Simulation summary

We ran PET-OMAD-S (machine-learned potential) on LuRu2Sn [Fm-3m] and found that its polycrystalline P-wave velocity is 4.646 km/s, its polycrystalline shear wave velocity is 2.508 km/s and its Debye temperature from elastic constants is 325.3 K.
We ran PET-OMAD-S (machine-learned potential) on trigonal cadmium lead tin selenide (CdPbSnSe3) [P3m1] and found that its lowest q = 0 optical phonon frequency ν_opt (minus sign if imaginary) is 51.56 cm-1.
We ran r²SCAN on Ni2In-type GeMnNi and found that its mass density is 7.89 g/cm3, its E_coh per atom is 4.21 eV per atom and its DOS(E_F) is 0.31 per eV per atom.
We ran r²SCAN+D4 on monoclinic IOSc [C2/m] and found that its mass density is 4.61 g/cm3 and its energy relative to competing phases is -18 meV per atom.
In the lab, Al2Pt (Fm-3m) shows a volume of 17.20 Å³/atom (diffraction). When fluorite-type Al2Pt is calculated with PBEsol, the mean atomic volume is 17.1 Å^3/atom.
When TlCl (CsCl structure, Pm-3m) is measured, the band gap is 3.25 eV (4.2 K, indirect, X6+ to R6-). When TlCl [Cmmm] is calculated with DD-r²SCANH with spin-orbit coupling, the calculated band gap E_g is 3.07 eV.
We ran PBEsol with the coupling to phonons on hexagonal barium copper phosphide (BaCuP) [P6_3/mmc] and found that its Sommerfeld constant γ is 1.41 mJ/(mol K²).
We ran PBE+D3(BJ) on a sheet of YTaSe6 [Pm] (1 layer) (remark: doubtful) and found that its cleavage energy is 0.47 J/m^2.
We ran HSE06 on rhombohedral thallium scandium telluride (TlScTe2) [R-3m] and found that its calculated E_g^dir is 1.22 eV, its mass density is 6.58 g/cm3 and its energy relative to competing phases is -57 meV per atom.
When CuS2 [C2/m] is calculated with the RPA on formation and cohesion (on PBEsol's orbitals), the RPA energy of formation ΔE_f is -0.13 eV per atom and the RPA cohesive energy is 3.00 eV per atom.
When trigonal CaGaHSi [P3m1] (under biaxial strain of -3% in the (0001) plane) is calculated with MACE-MPA-0 (machine-learned potential), the elastic strain energy is 15.56 meV per atom and the mean in-plane stress (negative in compression) is -5.061 GPa.
When tetragonal Li-Mn-Bi compound Li3MnBi2 [I-42d] is calculated with a learned potential, which relaxed it where DFT didn't, the relaxed volume (MLIP only) is 23.83 Å^3/atom, the formation energy E_f from a purely MLIP-based relaxation is -0.362 eV per atom and the energy above the convex hull after relaxation with a machine-learned potential alone is 71 meV per atom.
Experimentally, Cu2O (Pn-3m) has a volume of 12.97 Å³/atom (diffraction). When Cu2O [Pn-3m] is calculated with PBEsol, the mean atomic volume is 12.6 Å^3/atom.
We ran PBE force theorem, Monte Carlo on tetragonal BrF2Fe [P4/nmm] (transition: Néel) and found that its Néel temperature from the magnetic force theorem is 421 K.
We ran r²SCAN+rVV10 on delafossite CuO2Sc [R-3m] and found that its mass density is 4.63 g/cm3, its energy relative to competing phases is 25 meV per atom and its E_coh per atom is 6.13 eV per atom.
Measurements on unstrained Mg3Sb2 (P-3m1) find a volume of 26.18 Å³/atom (diffraction). We ran PBE on Mg3Sb2 [P-3m1] (-1.5% biaxial strain in the (0001) plane) and found that its mean atomic volume is 26.4 Å^3/atom.
When an atomically thin sheet of SSeSn (-1% in-plane biaxial strain) is calculated with HSE06@PBE, the calculated smallest direct gap is 2.162 eV.
We ran r²SCAN+rVV10 on tetragonal B2EuS4 [I422] and found that its E_f is -1.09 eV per atom.
When trigonal BGaNP [P3m1] (ε_biax = +3% in the (0001) plane, all other strains zero) is calculated with PBEsol (remark: doubtful: the gap is so narrow that the bands may be inverted), the harmonic mean of the directional hole effective masses is 0.369 mₑ.
In the lab, SrI2 (Pnma) shows a volume of 42.38 Å³/atom (diffraction). We ran PBE on SrI2 [Pnma] and found that its mean atomic volume is 44.9 Å^3/atom.
When hexagonal Cu-Ni compound Cu3Ni [P-6m2] is calculated with PBEsol, the mass density is 9.357 g/cm3, the mean distance to the closest neighbouring atom is 2.489 Å, the lattice constant a is 2.489 Å, the lattice constant c is 8.245 Å and the mean Cu-site bond distance (CN = 12) is 2.505 Å.
Measurements on AlCo (Pm-3m) find a Debye temperature of 630 K (calorimetric, adiabatic low-temperature calorimetry). When B2 AlCo is calculated with PBEsol, the polycrystalline shear wave velocity is 4.330 km/s and the Debye temperature from elastic constants is 638.5 K.
When tetragonal O4Pb3 (gap: HSE06, wavelength: 589, thickness: 500) is calculated with r²SCAN with independent particles and HSE06's gap, at 589 nm, the sub-direct-gap refractive index n(589 nm) is 2.47 and the refractive-index anisotropy Δn at 589 nm (when below the direct energy gap) is 0.105.
We ran r²SCAN on orthorhombic scandium nickel silicide (ScNi2Si) [Cmcm] and found that its mass density is 5.85 g/cm3, its energy relative to competing phases is 62 meV per atom, its E_coh per atom is 5.23 eV per atom and its DOS(E_F) is 0.43 per eV per atom.
When Rh2RuO6 [P42/mnm] is calculated with PBEsol, the magnetization M is 0.00 Bohr magnetons per atom.
We ran r²SCAN+U on rhombohedral zinc nickel oxide (ZnNiO2) [R-3m] and found that its mean atomic volume is 9.4 Å^3/atom.
When RbMnO2 [Pnma] is calculated with r²SCAN, the E_f is -1.85 eV per atom.
We ran PET-OMat-S (machine-learned potential) on antiperovskite BInSc3 (remark: without LO-TO splitting) and found that its top zone-centre optical mode is 415 cm-1.
We ran RPBE on orthorhombic zirconium titanium nitride (ZrTiN) [Pmn2_1] and found that its calculated band gap E_g is 0.00 eV.
When the (0001) surface of EuCd2As2 [P-3m1] (21.3 Å film) is calculated with r²SCAN, the maximum local spin moment is 6.835 μ_B.
When A15 Ti3Ir [Pm-3n] is calculated with r²SCAN, the largest atomic magnetic moment is 0.34 μ_B, the saturation magnetisation μ_0M_s is 0.07 T, the spin polarization ratio at the Fermi energy (absolute value) is 1 % and the energy advantage of parallel spin alignment over the best alternative arrangement is -4.1 meV per magnetic atom.
In the lab, MoO3 (α, orthorhombic, Pnma) shows a highest zone-centre phonon of 995 cm⁻¹ (powder, Raman-active modes only, Raman scattering). When orthorhombic molybdenum oxide (MoO3) [Pnma] is calculated with a learned potential, harmonic, on a structure that the potential relaxed and DFT didn't, the minimum optical mode frequency at Γ from a machine-learning force field (MLFF, imaginary modes negative) is -177 cm-1, the ω_max(Γ) (MLIP, no LO-TO splitting) is 1020 cm-1, the lowest cell-doubling zone-boundary phonon frequency (MLIP, imaginary modes shown as negative) is -177 cm-1, the MLIP minimum phonon frequency ω_min (negative if imaginary, otherwise 0) is -177 cm-1 and the maximum phonon frequency (machine-learning potential) is 1023 cm-1.